DFT results

TiFeCoSi (#216), on the lattice of CrFeCoSi | GGA-PBEsol (remark: without LO-TO splitting) | top optical phonon 376 cm⁻¹
YPS (Pnma) | r²SCAN (remark: without LO-TO splitting) | top optical phonon 420 cm⁻¹
ErNiSi3 (#65) | r²SCAN (remark: without LO-TO splitting) | top optical phonon 483 cm⁻¹
In8N5P3 (P3m1) | r²SCAN (remark: without LO-TO splitting) | top optical phonon 543 cm⁻¹
Sm2ZnGa (#123) | PET-OMat-S (machine-learned potential) (remark: without LO-TO splitting) | top optical phonon 126 cm⁻¹
LaAg5F8 (#119) | r²SCAN (remark: has imaginary modes; without LO-TO splitting) | top optical phonon 416 cm⁻¹
SrCa2Ag (#99) | GGA-PBEsol (remark: without LO-TO splitting) | top optical phonon 158 cm⁻¹
double perovskite Ba2MgUO6 | r²SCAN (remark: has imaginary modes; without LO-TO splitting) | top optical phonon 751 cm⁻¹ [experiment: highest zone-centre phonon 753 cm⁻¹ (powder, Raman)]
Sc2In2YN5 (#166) | GGA-PBEsol (remark: without LO-TO splitting) | top optical phonon 608 cm⁻¹
tungsten digermanide (WGe2) (#62) | r²SCAN (remark: without LO-TO splitting) | top optical phonon 282 cm⁻¹
MgAg2Al2 (C2/m), +3.6% biaxial strain in the (001) plane | PET-MAD-S 1.6 (machine-learned potential) (remark: without LO-TO splitting) | top optical phonon 296 cm⁻¹
ZrTiCu (P4/nmm) | GGA-PBEsol (remark: without LO-TO splitting) | top optical phonon 294 cm⁻¹
Na5GeP3 (#14) | r²SCAN (remark: without LO-TO splitting) | top optical phonon 343 cm⁻¹
Co(AsF3)2(AsF6)2 (#14) | r²SCAN+U+rVV10 (remark: without LO-TO splitting) | top optical phonon 775 cm⁻¹
TaPt (#63) | PET-MAD-S 1.6 (machine-learned potential) (remark: without LO-TO splitting) | top optical phonon 184 cm⁻¹
cubic antiperovskite Ba3SnO | PET-OMat-S (machine-learned potential) (remark: without LO-TO splitting) | top optical phonon 174 cm⁻¹